DFT results

Formula, Space group, Case, experimental value, Method, Result
rhodochrosite (MnCO3), R-3c, "(10-11) surface, ending in half a plane of MnO2 over CO", -, r²SCAN+U, occupied surface-state energy referenced to the valence band top 0.23 eV; surface LUMO depth below the bulk conduction band minimum 0.34 eV; mean of the two principal surface stresses (tension positive) 0.1 N/m
wurtzite InSb, P63mc, -, -, r²SCAN+rVV10, mass-specific heat capacity at 300 K 0.205 J g⁻¹ K⁻¹
Ba₂PdPaS₅ (barium palladium protactinium sulfide), Cmc2₁, -, -, r²SCAN+rVV10, DOS at the Fermi level 0.26 per eV per atom
Ge(SO₃)₂, P2₁/c, "As_Ge, in the growth that favours it most", -, r²SCAN with HSE06 band edges, energy of formation for net charge +1 with the electron chemical potential at the VBM -0.99 eV; energy of formation for net charge 0 with the electron chemical potential at the VBM 2.00 eV; energy of formation for net charge -1 with the electron chemical potential at the VBM 4.68 eV
CrNpMoO₆ (chromium neptunium molybdenum oxide), P3̄1c, -, -, r²SCAN+U, effective mass of conduction electrons within the a–b plane 8.2 m0; effective electron mass in the c direction 8.5 m0
Ca₂Ir₄ZnAs₃ (calcium iridium zinc arsenide), P4̄m2, -, -, DFT (r2SCAN), Ir–As nearest-neighbor distance 2.36 Å; Ir–Zn nearest-neighbor distance 2.49 Å; Ca–Ir nearest-neighbor distance 3.16 Å
Ti₂NbCo₃ intermetallic, Imma, -, -, DFT (r2SCAN), theoretical density 7.34 g cm⁻³; energy above the convex hull of competing phases 10 meV per atom; cohesive energy 5.30 eV/atom; density of states at the Fermi energy 0.55 per eV per atom
Mg₂Ir₃Si (magnesium iridium silicide), Cmmm, -, -, DFT (r2SCAN), incompressibility 191 GPa
KNaSr₃Ir₈Si₈, I4mm, -, -, r²SCAN+rVV10, theoretical density 8.83 g cm⁻³; energy above the convex hull of competing phases 21 meV per atom; cohesive energy 5.91 eV/atom; density of states at the Fermi energy 0.29 per eV per atom
CsKYb₂Bi₂ intermetallic, P4mm, -, -, r²SCAN+rVV10, E_hull 13 meV per atom; cohesive energy 2.68 eV/atom; theoretical density 6.22 g cm⁻³; SOC-corrected formation energy -0.767 eV/atom
Zn₃TeS₂, Cc, V_Te, -, r²SCAN with HSE06 band edges, "no-phonon line energy for hole trapping by the defect in charge state +1 1.66 eV; relaxation energy E_rel (hole capture, initial charge +1) 1.27 eV; average phonon energy for hole capture in charge state +1 17 meV; lower bound on the Huang–Rhys factor S for hole capture in charge state +1 76.1; classical barrier height E_b for nonradiative h⁺ capture at q = +1 0.03 eV"
MgSn₂ intermetallic, R3̄m, -, -, DFT (r2SCAN), "unscreened Drude plasma frequency ħω_p 4.57 eV; minimum principal-axis bare plasma energy ħω_p,min 4.20 eV; first (lowest) plasmon energy 13.28 eV; interband absorption onset energy 0.48 eV; solar absorptance of an opaque sample 38 %; visible transmittance T_vis at a film thickness of 10 nm 10 %"
La₂Co₄SiGe₃, Amm2, -, -, DFT (r2SCAN), average distance d_avg from Si to the 4 nearest atoms 2.257 Å
MgO, F-43m, -, "MgO (Fm-3m): volume 9.35 Å³/atom (300 K, diffraction)", DFT (r2SCAN), volume per atom 11.9 Å³ per atom
In₃AlO₆ (indium aluminum oxide), P6̄m2, "(112̄0) surface plane, 6.8 Å film", -, DFT (PBEsol), CBM depth below vacuum 4.94 eV
NaLiTiTeO6, R3, -, -, hybrid DFT (HSE06), lattice parameter a 5.161 Å; c-axis length 15.68 Å; theoretical density 4.151 g cm⁻³; average distance from each atom to its closest neighbor 1.945 Å